* La2Pt3AuSi4 (P-4m2, no. 115): DFT (r2SCAN) shear modulus 63.6 GPa, Young's modulus 167 GPa, Poisson ratio 0.31, density 10.5 g/cm³, hydrostatic bulk modulus 146 GPa, universal anisotropy index 0.38
* TaNb12In3 (Fm-3, no. 202): DFT (r2SCAN) shear modulus 65 GPa, Young's modulus 172 GPa
* BaLa2ZnSe5 (I4/mcm): r2SCAN+rVV10 shear modulus 30 GPa, Young's modulus 76 GPa
* iron arsenide sulfide (P2_1/c, no. 14): DFT (r2SCAN) shear modulus 130 GPa, Young's modulus 304 GPa, Poisson ratio 0.17, density 6.34 g/cm³, hydrostatic bulk modulus 152 GPa, universal anisotropy index 0.23 [experiment: density 6 g/cm³ (arsenopyrite), bulk modulus 123 GPa (powder, synchrotron X-ray diffraction in a diamond anvil cell to 28.2 GPa)]
* LaAgGa (Imm2): DFT (r2SCAN) shear modulus 29.0 GPa, Young's modulus 75.9 GPa, Poisson ratio 0.31, density 7.43 g/cm³, hydrostatic bulk modulus 64.7 GPa, universal anisotropy index 0.65
* NdThCo4 (R3m, no. 160): DFT (r2SCAN) shear modulus 29 GPa, Young's modulus 78 GPa
* La2Ga4Al3 (Cmce, no. 64): DFT (r2SCAN) shear modulus 49.8 GPa, Young's modulus 122 GPa, Poisson ratio 0.22, density 5.66 g/cm³, hydrostatic bulk modulus 73.2 GPa, universal anisotropy index 0.04
* Ti2Au3Zn3 (R3m, no. 160): DFT (r2SCAN) shear modulus 26.5 GPa, Young's modulus 74.7 GPa, Poisson ratio 0.41, density 11.6 g/cm³, hydrostatic bulk modulus 142 GPa, universal anisotropy index 26
* BaPtSn3 (I4mm, no. 107): DFT (r2SCAN) shear modulus 32 GPa, Young's modulus 82 GPa
* BaSr2Ir (Cmcm): r2SCAN+rVV10 shear modulus 11.2 GPa, Young's modulus 28.3 GPa, Poisson ratio 0.27, density 5.54 g/cm³, hydrostatic bulk modulus 18.6 GPa, universal anisotropy index 0.65
* Mn4B2S6O25 (P-3): r2SCAN+U shear modulus 32.8 GPa, Young's modulus 82.3 GPa, Poisson ratio 0.25, density 3.10 g/cm³, hydrostatic bulk modulus 55.3 GPa, universal anisotropy index 0.19
* LuIrPt2Si (P4mm): DFT-PBEsol shear modulus 68 GPa, Young's modulus 179 GPa
* LiPd (P-6m2): DFT (r2SCAN) shear modulus 36 GPa, Young's modulus 94 GPa
* SrPdAl9 (P6_3/mmc, no. 194): DFT (r2SCAN) shear modulus 35.8 GPa, Young's modulus 93.0 GPa, Poisson ratio 0.30, density 3.52 g/cm³, hydrostatic bulk modulus 76.5 GPa, universal anisotropy index 0.55
* CaV2O4 (P2_1/m, no. 11): r2SCAN+U shear modulus 66.6 GPa, Young's modulus 171 GPa, Poisson ratio 0.28, density 4.08 g/cm³, hydrostatic bulk modulus 132 GPa, universal anisotropy index 0.83
* LaZrIr (P4/nmm, no. 129): DFT (r2SCAN) shear modulus 20.2 GPa, Young's modulus 56.7 GPa, Poisson ratio 0.40, density 9.40 g/cm³, hydrostatic bulk modulus 98.4 GPa, universal anisotropy index 2.1